First-principles data

NbVO4 in P21/c by r²SCAN+U -> V/N 11.0 A^3/atom
NiCa2H4 in C2/c, monoclinic by r2SCAN meta-GGA -> V/N 12.7 A^3/atom
WAlSeS3 in Amm2 by SOGGA -> V/N 19.1 A^3/atom
Al2Zr6O in Fm-3m, cubic by r2SCAN meta-GGA -> V/N 19.2 A^3/atom
PbVHf2 in P4/mmm, tetragonal by r2SCAN meta-GGA -> V/N 20.1 A^3/atom
Hg3Ge17 in Fd-3m, cubic by r²SCAN+rVV10 -> V/N 22.5 A^3/atom
Nb2Te4O13 in Pc, monoclinic by r2SCAN meta-GGA -> V/N 15.0 A^3/atom [experiment: Nb2Te4O13 (P-1): volume = 14.45 Å³/atom (diffraction)]
HfPbCa2O6 in P21/c, monoclinic by r2SCAN meta-GGA -> V/N 13.1 A^3/atom
Nb1.5V1.5B4 in Immm, orthorhombic, statistically disordered mixed crystal by r2SCAN meta-GGA -> V/N 9.5 A^3/atom
Sn4C3Ge in I-42m, tetragonal by r2SCAN meta-GGA -> V/N 18.8 A^3/atom
Pd3Sn in Fm-3m by r2SCAN meta-GGA -> V/N 16.1 A^3/atom [experiment: Pd3Sn (Pm-3m): volume = 15.71 Å³/atom (diffraction)]
ReNdBa2O6 in C2/m, monoclinic by r2SCAN meta-GGA -> V/N 15.6 A^3/atom